DFT-r2SCAN predicts that Li$_{13}$P$_4$N$_{10}$Br$_3$ [#225] has a bulk elastic modulus of 69 GPa. r2SCAN+rVV10 predicts that Zr$_4$Fe$_2$Pt$_2$Bi$_3$Sb [#5] has an orientationally averaged effective hole mass (harmonic average) of 1.147 m₀. BLYP predicts that Y$_3$AlN$_4$ [#160] has a formation enthalpy of -1.42 eV per atom. r2SCAN+rVV10 gives tin monosulfide (SnS) [#63] a linear pressure coefficient of E$_g$ of -331 meV/GPa, a calculated ∂E$_g$/∂(ln V) of 5.41 eV, a calculated hydrostatic deformation potential of the lowest direct gap (dE/d ln V) of 1.46 eV and an incompressibility K of 16.3 GPa. When SnS (Pnma) is measured, the bulk modulus is 36.6 GPa (synchrotron powder XRD under pressure).